According to r²SCAN+SOC, tetragonal MgHgZn2Se4 (space group P-4m2, tetragonal) (-1.5% biaxial strain parallel to (001)) has a mean atomic volume of 24.9 Å³/atom.

In the lab, Pd3In (I4/mmm) shows a formation enthalpy of -212.6 kJ/mol (powder, 320 K, liquid-tin solution calorimetry). According to RPA@r²SCAN, cubic Pd3In (space group Fm-3m, cubic) has a heat of formation of -0.51 eV/atom.